First-principles data

Task: estimate the r²SCAN result for K3MnH5 (space group I4/mcm, tetragonal) (remark: without LO-TO splitting).
Answer: top optical phonon 1434 cm⁻¹

Q: What does PBEsol give for La3InS6 (space group R3, rhombohedral) (remark: without LO-TO splitting)?
A: The top optical phonon is 302 cm⁻¹.

Task: estimate the r²SCAN result for Pb2Zn2S3Te (space group R3m, rhombohedral) (lattice fixed to that of Cd2Zn2S3Te) (remark: without LO-TO splitting).
Answer: top optical phonon 376 cm⁻¹

Q: What does HSE06 give for BaIrSiO6 (space group P312, trigonal) (remark: without LO-TO splitting)?
A: The top optical phonon is 780 cm⁻¹.

Q: What does MACE-MPA-0 (machine-learned potential) give for BaZnAl3 (space group I4mm, tetragonal) (remark: without LO-TO splitting)?
A: The top optical phonon is 272 cm⁻¹.

As measured, KTaO3 (Pm-3m) has a highest zone-centre phonon of 546 cm⁻¹ (single crystal, 300 K, hyper-Raman scattering).
Q: What does r²SCAN give for KTaO3 (space group Pm-3m) (started as P4mm) (remark: doubtful: the cell's symmetry or starting geometry may have kept it from a lower structure; without LO-TO splitting)?
A: The top optical phonon is 531 cm⁻¹.

Q: What does PET-OMat-S (machine-learned potential) give for Y6In3PN2 (space group C2/m, monoclinic) (lattice fixed to that of Sc6In3PN2) (remark: without LO-TO splitting)?
A: The top optical phonon is 486 cm⁻¹.

Task: estimate the r²SCAN result for Rb2H2Te (space group C2/c, monoclinic) (-0.8% (100) biaxial strain) (remark: without LO-TO splitting).
Answer: top optical phonon 4331 cm⁻¹

Q: What does PET-OMat-S (machine-learned potential) give for HgMn3SeTe3 (space group P3m1, trigonal) (remark: not the ground state; without LO-TO splitting)?
A: The top optical phonon is 212 cm⁻¹.

Task: estimate the r²SCAN result for Ga2AlP3 (space group I-4m2, tetragonal) (pressure: 4.5 GPa) (remark: without LO-TO splitting).
Answer: top optical phonon 477 cm⁻¹

Q: What does MACE-MPA-0 (machine-learned potential) give for Ti2NiPdGa2 (space group P-6m2) (at 12 GPa) (remark: without LO-TO splitting)?
A: The top optical phonon is 284 cm⁻¹.

Task: estimate the PBEsol result for Pb2CdS3 (space group Immm) (remark: without LO-TO splitting).
Answer: top optical phonon 235 cm⁻¹